At the DFT-HSE06 level, Mg4SSe4Sn in R3m, No. 160 shows a V/N of 21 Å³/atom.
According to r2SCAN+U, orthorhombic LaFeO3 in Pnma has a V/N of 12 Å³/atom. Experiment gives it a volume of 12.11 Å³/atom (diffraction).
According to DFT-r2SCAN, Ag5Au4Zn4 in I4/m, No. 87 has a V/N of 16 Å³/atom.
According to DFT-r2SCAN, LiO4RhTi in Imma, No. 74 has a V/N of 11 Å³/atom.
At the r2SCAN+rVV10 level, ZrIrRhNi in Pmmm shows a V/N of 15 Å³/atom.
At the r2SCAN+U level, rubidium iron molybdate in P-3m1, No. 164 shows a V/N of 18 Å³/atom.
According to DFT-r2SCAN, InLi6Sn in P-6m2, No. 187 has a V/N of 19 Å³/atom.
At the MS1 level, LuOSi in R-3m, No. 166 shows a V/N of 16 Å³/atom.
At the DFT-r2SCAN level, BaPt2Al3 in Cmcm shows a V/N of 20 Å³/atom.
According to HSE06+D3, fluorite-type strontium chloride has a V/N of 28 Å³/atom. Experimentally, it has a volume of 28.30 Å³/atom (diffraction).
According to DFT-r2SCAN, Ag3Sr2Zn2 in C2/m, No. 12 has a V/N of 24 Å³/atom.
At the DFT-PBEsol level, In2OSc6 in Fm-3m, No. 225 shows a V/N of 19 Å³/atom.
According to DFT (LDA), Ti2ZrS5Se in P3m1 has a V/N of 19 Å³/atom.
At the r2SCAN+rVV10 level, CeBr3 in Cmcm shows a V/N of 30 Å³/atom.
At the PET-OMAD-S (machine-learned potential) level, CdTe7Zn6 in R3m, No. 160 shows a V/N of 29 Å³/atom.
At the revTPSS level, Ta2W2Pt in P4/nmm shows a V/N of 16 Å³/atom.